DFT results

Formula & Space group & Case & Functional & Remark & Result & experiment \\
\hline
SnF4 & I4/mmm & - & r2SCAN+rVV10 & - & rms displacement along one axis at 0 K (Sn) 0.033 Å; rms displacement along one axis at 0 K (F) 0.066 Å & - \\
rhombohedral KCd$_2$BO$_3$BrCl & R3 & at the lattice parameters of RbCd$_2$BO$_3$BrCl & DFT (PBEsol) & - & lowest optical phonon at the zone centre (negative if imaginary) 30.25 cm⁻¹ & - \\
monoclinic Pt$_2$Ni$_3$Al$_5$ & C2/m & +1.5% (001) biaxial strain & PET-OMAD-S (machine-learned potential) & - & energy relative to the unstrained cell 5.047 meV/atom; mean in-plane stress, positive in tension 4.037 GPa & - \\
monoclinic LaSc$_3$Al$_8$ & Cm & neutral vacancy on the Sc sublattice (next to 12 Al and 4 Sc), relative to the pure elements, supercell of 36 atoms & r2SCAN+SOC & doubtful: it includes the strain energy of another functional's geometry & formation energy 2.63 eV & - \\
wurtzite AlN & - & Ta at the Al position & hybrid DFT (HSE06) & - & zero phonon line (hole capture at charge +1) 3.31 eV; relaxation energy (hole capture at charge +1) 0.80 eV; mean phonon energy (hole capture at charge +1) 86 meV; lower bound on the Huang Rhys factor (hole capture at charge +1) 9.3; classical barrier to nonradiative capture (hole capture at charge +1) 1.95 eV; emission peak if radiative (hole capture at charge +1) 2.50 eV & - \\
P63/mmc WSe2(0001) on Fm-3m CaO(100) & - & - & r2SCAN+rVV10 & - & work of separation 0.389 J/m²; shortest distance across 3.22 Å; interface dipole 0.258 eV & - \\
hexagonal ZrMo$_6$P$_4$ & P$\bar{6}$m2 & - & PBEsol+DMFT & - & largest lasting moment of a d shell in the paramagnet 0.153 μB; largest instantaneous moment of a d shell 1.763 μB; mass enhancement of the quasiparticles 1.113 & - \\
trigonal InSiO$_3$ & P$\bar{3}$1m & vacancy on the In sublattice & r2SCAN with HSE06 band edges & - & transition level above valence band (0/-1) 1.78 eV; transition level below conduction band (0/-1) 2.57 eV; transition level above valence band (-1/-2) 2.13 eV; transition level below conduction band (-1/-2) 2.22 eV; transition level above valence band (-2/-3) 3.34 eV; transition level below conduction band (-2/-3) 1.01 eV & - \\
NbRhSb & F-43m & - & DFT (r2SCAN) & - & interband ε2 (3 eV) 21; interband ε2 (5 eV) 13 & - \\
scheelite ZrGeO$_4$ & - & [100]–[001] shear strain: +6.75% & hybrid DFT (HSE06) & doubtful & hole mass (harmonic mean over directions) 1.185 m_e & - \\
monoclinic Ag$_3$TiBr$_2$F$_6$ & C2/m & - & DFT (r2SCAN) & - & nearest neighbours (Ti–F) 1.87 Å; nearest neighbours (Ag–F) 2.42 Å; nearest neighbours (Ag–Br) 2.58 Å & - \\
W3Mo2 & R-3m & - & PBEsol+DMFT & - & largest lasting moment of a d shell in the paramagnet 0.071 μB; largest instantaneous moment of a d shell 1.722 μB; mass enhancement of the quasiparticles 1.040 & - \\
Mg2Ni12P7 & P-6 & - & DFT (r2SCAN) & - & resistivity times mean free path along worst axis 20.8 ×10⁻¹⁶ Ω m² & - \\
Ba2RhZn & R3m & - & r2SCAN+rVV10 & - & field gradient Vzz (Rh) 7.07 ×10²¹ V/m²; field gradient's asymmetry (Rh) 0.00; field gradient Vzz (Zn) 8.32 ×10²¹ V/m²; field gradient's asymmetry (Zn) 0.00; quadrupole coupling size (Zn) 24.5 MHz; highest NQR line (Zn) 7.36 MHz & - \\
Ba2InAlO5 & Imma & - & DFT (r2SCAN) & - & quadrupole coupling size (In) 258 MHz; highest NQR line (In) 42.8 MHz; field gradient Vzz (Al) -2.70 ×10²¹ V/m²; field gradient's asymmetry (Al) 0.06; quadrupole coupling size (Al) 9.57 MHz; highest NQR line (Al) 2.87 MHz & - \\
ScGeSbTe4 & Pnma & temperature: 900, bands: hse06, doping: 19 & r2SCAN's bands fitted to HSE06's (with spin-orbit coupling) & - & band gap of the bands used, in HSE06 with spin-orbit coupling, negative for an overlap 0.59 eV & - \\
(10$\bar{1}$1) hexagonal Ca$_2$NiAl$_3$ surface & P6$_3$/mmc & half a plane of Ni termination above Al & DFT (r2SCAN) & - & outer atoms move out from slab middle (Ni) -0.61 Å & - \\
orthorhombic SrAc$_2$H$_8$ & Immm & - & DFT (r2SCAN) & - & distance to the next valence band 0.93 eV & - \\
tetragonal Ca$_3$ScSi$_8$ & P$\bar{4}$m2 & - & DFT (r2SCAN) & - & shear modulus 33 GPa; Young's modulus 87 GPa & - \\
AgCu3TiS4 & P-43m & - & hybrid DFT (HSE06) & - & computed least direct gap 2.73 eV; density 4.55 g/cm³; energy above competing phases -28 meV/atom & - \\
orthorhombic Rb$_5$SiAs$_3$ & Pnma & - & r2SCAN+rVV10 & - & volume 33.8 Å³ per atom & volume = 34.55 Å³/atom (diffraction) \\
4H-SiC & - & defect pair of P at the Si position and a F interstitial & hybrid DFT (HSE06) & - & binding energy (positive if they attract) (P_Si(+1) + F_i(+1) → P_Si–F_i(+2)) -0.40 eV; binding energy (positive if they attract) (P_Si(+1) + F_i(-1) → P_Si–F_i(0)) 0.37 eV & - \\
HoPaSe4 & C2/m & - & r2SCAN+rVV10 shifted to the HSE06 gap & - & refractive index at long wavelengths 2.59; electronic permittivity 6.70; refractive index at 589 nm 2.91; birefringence at long wavelengths 0.363; birefringence at 589 nm 0.556; onset of direct absorption at 1 per μm 2.24 eV & - \\
rhombohedral ScB$_9$N & R$\bar{3}$m & - & DFT (r2SCAN) & - & field gradient Vzz (Sc) -1.77 ×10²¹ V/m²; field gradient's asymmetry (Sc) 0.00; quadrupole coupling size (Sc) 9.39 MHz; highest NQR line (Sc) 2.01 MHz; field gradient Vzz (N) -4.68 ×10²¹ V/m²; field gradient's asymmetry (N) 0.00 & - \\
triclinic Y$_6$NiBr$_{10}$ & P$\bar{1}$ & - & r2SCAN+rVV10 & - & nearest neighbours (Y–Ni) 2.60 Å; nearest neighbours (Y–Br) 2.80 Å & - \\
monoclinic LaMnF$_5$ & C2/c & - & r2SCAN+U and HSE06 & - & highest polar longitudinal frequency 569 cm-1 & - \\
amorphous Si94Zr6 oxynitride with 91% N & - & - & r2SCAN with HSE06's shift & a learned potential made the glass & computed Tauc gap 3.748 eV; refractive index at 633 nm 2.080 & - \\
Al(OH)2Br·2H2O & C2/c & - & r2SCAN+rVV10 & - & volume 10.7 Å³ per atom & volume = 10.96 Å³/atom (296 K, diffraction) \\
monoclinic Cs$_5$K$_3$S$_2$Se$_2$ & Cm & -1.2% uniaxial strain parallel to [100] & DD-RSH-CAM & - & computed band gap 4.00 eV & - \\
(10$\bar{1}$0) hexagonal SrAu$_5$ surface & P6/mmm & half a plane of Au termination above Au & DFT (r2SCAN) & - & outer atoms move out from slab middle (Au) -0.24 Å & - \\
LaAlGe & I41md & - & DFT (r2SCAN) & - & quadrupole coupling size (Al) 3.09 MHz; highest NQR line (Al) 0.895 MHz; field gradient Vzz (Ge) -4.11 ×10²¹ V/m²; field gradient's asymmetry (Ge) 0.68; quadrupole coupling size (Ge) 19.5 MHz; highest NQR line (Ge) 3.12 MHz & - \\
monoclinic SrMgCu & C2/m & - & DFT (r2SCAN) & - & absorption of a small sphere in water (400 to 700 nm) 34 μm²/μm³; absorption of a small sphere in water (700 to 1350 nm) 5.4 μm²/μm³ & - \\